Simulation summary

1. SrPdP [#194]: r2SCAN, from the Fermi surface ⟨ħω_p⟩ 4.81 eV
2. Sc₂CSb [#194]: r2SCAN, from the Fermi surface ⟨ħω_p⟩ 4.52 eV
3. ScPo [#166]: r2SCAN, from the Fermi surface ⟨ħω_p⟩ 3.00 eV
4. Ta₃Te₄ [#176]: r2SCAN+rVV10, from the Fermi surface ⟨ħω_p⟩ 1.93 eV
5. ordered Hf₀.₅Zr₀.₅S [#166]: r2SCAN+rVV10, from the Fermi surface ⟨ħω_p⟩ 8.49 eV
6. BaCo₂N₂ [#140]: r2SCAN+rVV10, from the Fermi surface ⟨ħω_p⟩ 2.03 eV
7. hexagonal Pd₂Si: PBEsol, from the Fermi surface ⟨ħω_p⟩ 4.29 eV [experimental value: plasma energy = 2.8 eV (Drude fit to optical constants)]
8. In₅Bi₂Te [#8]: r2SCAN+rVV10, from the Fermi surface ⟨ħω_p⟩ 5.44 eV
9. Ti₈ON₇ [#225]: r2SCAN, from the Fermi surface ⟨ħω_p⟩ 4.52 eV
10. V₂ZnC MAX phase: r2SCAN, from the Fermi surface ⟨ħω_p⟩ 2.21 eV